Computed values

monoclinic Sn(OH)Cl (tin(II) hydroxychloride) in C2/m, No. 12; r²SCAN+rVV10; highest Γ-point phonon frequency without LO–TO splitting 3673 cm^-1; frequency of the most intense Raman mode in the 120–400 cm⁻¹ range 139 cm^-1; dS/dΩ of the strongest Raman line within 120–400 cm⁻¹ 1185.7 10⁻⁹ per cm and steradian; integrated intensity of the strongest Raman peak between 120 and 400 cm⁻¹ relative to the whole spectrum 42 %; combined scattering efficiency of all Raman peaks from 120 to 400 cm⁻¹ (longitudinal optical phonons omitted) 1507.7 10⁻⁹ per cm and steradian
melilite-type CuBa2Ge2O7; r²SCAN+U; highest Γ-point phonon frequency without LO–TO splitting 827 cm^-1; strongest IR peak intensity normalized to the sum of all IR intensities 23 %; IR intensity of the strongest mode 1538 km/mol per formula unit; summed intensity of all IR-active modes per unit volume 34.62 km/mol per Å³ [experiment: highest zone-centre phonon 844 cm⁻¹ (single crystal, 7 K, polarized infrared reflectivity)]